Zn₂AuSbO₆ (Pbam) by PET-MAD, harmonic, at constant volume, on a structure that the potential relaxed and DFT didn't => lattice specific heat C_v at 298 K (harmonic phonons, ML potential) 191 J/(mol K)
nickel gold tin antimonide (NiAuSnSb) (P3m1), (112̄0) facet, 4.1 Å film by PBEsol+DMFT => electronic specific-heat coefficient γ 5.544 mJ/(mol K²)
intermetallic Ti₄WAl₃ (P4/mmm) by r2SCAN => distance to the convex hull 35 meV atom⁻¹, atomization energy per atom 5.02 eV/atom, density of states at the Fermi energy 0.82 per eV per atom, Sommerfeld constant without mass enhancement 15.44 mJ/(mol K²), crystal density 5.94 g cm⁻³, formation energy per atom including spin-orbit coupling -0.327 eV/atom
intermetallic Ca₆Pd₂Au (Immm) by r2SCAN => distance to the convex hull 55 meV atom⁻¹, atomization energy per atom 3.20 eV/atom, density of states at the Fermi energy 0.59 per eV per atom, Sommerfeld constant without mass enhancement 12.60 mJ/(mol K²), crystal density 4.22 g cm⁻³, formation energy per atom including spin-orbit coupling -0.523 eV/atom
MgSO₄ (Pmn2₁) by r2SCAN => lowest zone-center optical phonon frequency (negative if imaginary) 170.6 1/cm, direction-averaged CLTE at 300 K 10.71 ppm/K, mode-averaged Grüneisen parameter at T = 300 K 1.114, heat capacity at 300 K under constant pressure 95.88 J/(mol K), entropy at 298.15 K 86.64 J/(mol K); vs measured: MgSO4 (Cmcm): linear thermal expansion coefficient = 12.5 10⁻⁶/K (300 K, neutron powder diffraction); MgSO4 (orthorhombic): standard entropy = 91.6 J/(mol K) (298 K); MgSO4 (phase not stated): heat capacity = 23.06 cal/(mol K) (298 K)
magnesium titanium nitride (MgTi₃N) (Pm3̄m) by r2SCAN+DMFT at 600 K with a fixed double counting => minimum of the magnetic-ion character at the VBM and at the CBM (DMFT, 0 if gapless or if the gap is set by a wide band) 0.00 %, electronic heat capacity coefficient by DMFT 8.0 mJ/(mol K²)
copper tantalum niobium antimonide (CuTaNbSb₃) (I2₁2₁2₁) by PBEsol+DMFT => electronic specific-heat coefficient γ 8.706 mJ/(mol K²)
VMo2CrO6 (R3), at 2 GPa by PBEsol+DMFT => electronic specific-heat coefficient γ 15.21 mJ/(mol K²)
Al3P2As (Imm2) by r2SCAN => lowest zone-center optical phonon frequency (negative if imaginary) 119.9 1/cm, direction-averaged CLTE at 300 K 3.643 ppm/K, mode-averaged Grüneisen parameter at T = 300 K 0.574, heat capacity at 300 K under constant pressure 125.94 J/(mol K), entropy at 298.15 K 133.68 J/(mol K)
intermetallic Pt₂AuPb₄ (R3̄m) by r2SCAN, harmonic, at constant volume => harmonic heat capacity C_V at 298 K (r2SCAN) 172.2 J/(mol K)
lanthanum gallium germanide (La₂GaGe₂) (C2/m) by r2SCAN => distance to the convex hull 17 meV atom⁻¹, atomization energy per atom 4.57 eV/atom, density of states at the Fermi energy 0.25 per eV per atom, Sommerfeld constant without mass enhancement 2.90 mJ/(mol K²), crystal density 6.47 g cm⁻³
aluminum vanadium oxide (AlVO₃) (P2₁/m) by r2SCAN+U => constant-volume heat capacity at 50 K 4.5 J/(mol K), constant-volume heat capacity at 100 K 21.5 J/(mol K), constant-volume heat capacity at 200 K 60.0 J/(mol K), constant-volume heat capacity at 298 K 84.5 J/(mol K), constant-volume heat capacity at 600 K 111.5 J/(mol K), constant-volume heat capacity at 1000 K 119.5 J/(mol K)
C₁₄H₁₂Co₃N₂O₁₂ (P1̄) by r2SCAN+rVV10 => S_vib at 50 K 30 J/(mol K), S_vib at 100 K 120 J/(mol K), S_vib at 200 K 314 J/(mol K), S_vib at 298 K 486 J/(mol K), S_vib at 600 K 924 J/(mol K), S_vib at 1000 K 1342 J/(mol K)
Y12Rh6In (Im-3) by r2SCAN => distance to the convex hull 69 meV atom⁻¹, atomization energy per atom 5.08 eV/atom, density of states at the Fermi energy 0.67 per eV per atom, Sommerfeld constant without mass enhancement 30.0 mJ/(mol K²), crystal density 6.16 g cm⁻³
lithium gallium aluminum oxide (LiGaAl₂O₅) (Ima2) by a learned potential, harmonic, at constant volume, without any electrons' part, on a structure that the potential relaxed and DFT didn't => lattice specific heat C_v at 298 K (harmonic phonons, ML potential) 152.1 J/(mol K)
Ca5Cr3O13 (P63/m), double counting: following, bands: pbesol, kelvin: 600 by PBEsol+DMFT at 600 K => minimum of the magnetic-ion character at the VBM and at the CBM (DMFT, 0 if gapless or if the gap is set by a wide band) 0.00 %, electronic heat capacity coefficient by DMFT 128 mJ/(mol K²)
intermetallic Y₃Pd₁₂Ag (P4/mmm) by r2SCAN => distance to the convex hull 14 meV atom⁻¹, atomization energy per atom 4.69 eV/atom, density of states at the Fermi energy 0.66 per eV per atom, Sommerfeld constant without mass enhancement 25.0 mJ/(mol K²), crystal density 10.22 g cm⁻³
GaAlO3 (R-3) by PBEsol => entropy at 298.15 K 67.95 J/(mol K)
AuIn₂ crystal by r2SCAN => relative formation volume 1.14 %, formation energy -90.3 kJ/mol, energy relative to competing phases -57 kJ/mol
Pt2Zn3In2 (P63/mmc) by r2SCAN => distance to the convex hull 21 meV atom⁻¹, atomization energy per atom 3.43 eV/atom, density of states at the Fermi energy 0.37 per eV per atom, Sommerfeld constant without mass enhancement 6.09 mJ/(mol K²), crystal density 10.69 g cm⁻³, formation energy per atom including spin-orbit coupling -0.477 eV/atom
strontium copper rhodium oxide (Sr₄CuRh₂O₉) (C2) by r2SCAN => distance to the convex hull 0.0 meV atom⁻¹, atomization energy per atom 5.02 eV/atom, density of states at the Fermi energy 0.27 per eV per atom, Sommerfeld constant without mass enhancement 10.2 mJ/(mol K²), crystal density 5.86 g cm⁻³
lanthanum platinum silicide (La₃Pt₂Si₄) (C2/m) by r2SCAN => distance to the convex hull 19 meV atom⁻¹, atomization energy per atom 5.78 eV/atom, density of states at the Fermi energy 0.45 per eV per atom, Sommerfeld constant without mass enhancement 9.63 mJ/(mol K²), crystal density 7.61 g cm⁻³, formation energy per atom including spin-orbit coupling -1.129 eV/atom
Ni6Ge5 (C2/m) by r2SCAN => distance to the convex hull 69 meV atom⁻¹, atomization energy per atom 4.50 eV/atom, density of states at the Fermi energy 0.29 per eV per atom, Sommerfeld constant without mass enhancement 7.6 mJ/(mol K²), crystal density 8.55 g cm⁻³
manganese nitride (Mn₆N) (P3̄1m) by PBEsol+DMFT => electronic specific-heat coefficient γ 29.127 mJ/(mol K²)
strontium yttrium titanium oxide (Sr₃YTi₂O₉) (P3̄m1) by r2SCAN => distance to the convex hull 104 meV atom⁻¹, atomization energy per atom 6.22 eV/atom, density of states at the Fermi energy 0.30 per eV per atom, Sommerfeld constant without mass enhancement 10.5 mJ/(mol K²), crystal density 4.86 g cm⁻³
Ca₂MgNSb (P4/mmm) by PBEsol => lowest zone-center optical phonon frequency (negative if imaginary) 85.04 1/cm, direction-averaged CLTE at 300 K 13.10 ppm/K, basal-plane linear expansion coefficient α_⊥ at 300 K 13.92 ppm/K, linear expansion coefficient α_∥c at 300 K 11.44 ppm/K, mode-averaged Grüneisen parameter at T = 300 K 1.444, heat capacity at 300 K under constant pressure 113.60 J/(mol K)
inverse perovskite Ti₃InN by PBEsol+DMFT => electronic specific-heat coefficient γ 13.995 mJ/(mol K²)
Ti2InSb3 (P-4m2) by r2SCAN => distance to the convex hull 164 meV atom⁻¹, atomization energy per atom 3.53 eV/atom, density of states at the Fermi energy 0.26 per eV per atom, Sommerfeld constant without mass enhancement 3.72 mJ/(mol K²), crystal density 7.26 g cm⁻³, formation energy per atom including spin-orbit coupling -0.299 eV/atom
SrMg₂SbBi (P3m1) by PBEsol => lowest zone-center optical phonon frequency (negative if imaginary) 64.11 1/cm, direction-averaged CLTE at 300 K 14.59 ppm/K, basal-plane linear expansion coefficient α_⊥ at 300 K 12.66 ppm/K, linear expansion coefficient α_∥c at 300 K 18.43 ppm/K, mode-averaged Grüneisen parameter at T = 300 K 1.291, heat capacity at 300 K under constant pressure 121.50 J/(mol K)
intermetallic MoRh₃Zn₂ (P4/mmm) by PBEsol+DMFT => electronic specific-heat coefficient γ 10.188 mJ/(mol K²)
Ti₄C₂As (Cmcm) by r2SCAN => distance to the convex hull 31 meV atom⁻¹, atomization energy per atom 6.26 eV/atom, density of states at the Fermi energy 0.37 per eV per atom, Sommerfeld constant without mass enhancement 6.02 mJ/(mol K²), crystal density 5.37 g cm⁻³
intermetallic PtAgAu₂ (P4/mmm) by r2SCAN => distance to the convex hull 38 meV atom⁻¹, atomization energy per atom 3.86 eV/atom, density of states at the Fermi energy 0.39 per eV per atom, Sommerfeld constant without mass enhancement 3.64 mJ/(mol K²), crystal density 17.24 g cm⁻³, formation energy per atom including spin-orbit coupling -0.014 eV/atom